Calculated properties

Crystal; Space group; Case; Theory; Result; measured
Sn2TiO4; P42/mbc; Mg substituting for Sn, 1 in 8; HSE06; "lattice constant a 8.474 Å; lattice constant c 5.948 Å; mean distance from the doped site to its 3 nearest neighbours 1.906 Å; change in volume per atom -0.944 %"; -
Ti5Se4; I4/m; -; r2SCAN; "lattice constant a 9.688 Å; lattice constant c 3.496 Å; density 5.620 g/cm³; mean distance to the nearest neighbour 2.603 Å"; -
MnSeO4; Cmcm; ε_biax = -2.25% in the (001) plane; r2SCAN; "lattice constant a 5.448 Å; lattice constant b 8.163 Å; lattice constant c 6.949 Å; density 4.254 g/cm³; mean distance to the nearest neighbour 1.724 Å; shortest distance from O to its first shell of neighbours 1.637 Å"; unstrained MnSeO4 (α, NiSO4 type, Cmcm): density = 4.311 g/cm³ (X-ray density)
K3LuNb2O8; P-3m1; -; r2SCAN; "lattice constant a 6.045 Å; lattice constant c 7.569 Å; density 4.201 g/cm³; mean distance to the nearest neighbour 2.042 Å"; -
PtAs2; Pa-3; -; PBEsol; lattice constant a 5.980 Å; a = 6 Å (sperrylite, X-ray diffraction)
In2AlN3; Cmc21; -; r2SCAN; "lattice constant a 10.21 Å; lattice constant b 5.874 Å; lattice constant c 5.442 Å; density 6.080 g/cm³; mean distance to the nearest neighbour 1.981 Å"; -
W2S3Se; P21/m; -; r²SCAN+D3(BJ); "lattice constant a 5.539 Å; lattice constant b 3.201 Å; lattice constant c 12.63 Å; β of the conventional cell 90.44 °"; -
stannite Cu2ZnGeTe4; -; iridium on the copper site, site fraction 1/8; r2SCAN; "lattice constant a 6.048 Å; lattice constant c 11.98 Å; mean distance from the doped site to its 4 nearest neighbours 2.540 Å; change in volume per atom 0.636 %"; -
WMoIrCo; Pmmm; ε_biax = -1.2% in the (001) plane; r2SCAN; "lattice constant a 3.752 Å; lattice constant b 3.760 Å; lattice constant c 3.874 Å; density 16.14 g/cm³; mean distance to the nearest neighbour 2.656 Å; shortest distance from Co to its first shell of neighbours 2.656 Å"; -
B2 RuAl; Pm-3m; Pb substituting for Ru, 1 in 16; r2SCAN; "lattice constant a 3.008 Å; mean distance from the doped site to its 8 nearest neighbours 2.792 Å; change in volume per atom 2.588 %"; -
La4S2TeSeH4; C2/m; -; r2SCAN; "lattice constant a 17.61 Å; lattice constant b 4.121 Å; lattice constant c 7.150 Å; density 5.813 g/cm³; mean distance to the nearest neighbour 2.609 Å; β of the conventional cell 113.9 °"; -
Hf5CuSb3; P63/mcm; -; r2SCAN; "lattice constant a 8.532 Å; lattice constant c 5.725 Å"; a = 8.476, c = 5.724 Å (Hf5Sn3Cu type)
Ta3W; Pm-3n; -; r2SCAN; "lattice constant a 5.219 Å; density 16.98 g/cm³; mean distance to the nearest neighbour 2.686 Å"; -
CaTaO2N; Pmc21; -; r2SCAN; "lattice constant a 7.790 Å; lattice constant b 5.556 Å; lattice constant c 5.665 Å"; -
orthorhombic ZnGeN2; Pna21; -; optB86b-vdW; "lattice constant a 5.474 Å; lattice constant b 6.450 Å; lattice constant c 5.220 Å"; a = 5.45 Å (powder, neutron diffraction, on the paper's own axes)
Rh3Ge2; P-3m1; -; PBEsol; "lattice constant a 4.063 Å; lattice constant c 5.173 Å; density 10.20 g/cm³; mean distance to the nearest neighbour 2.455 Å"; -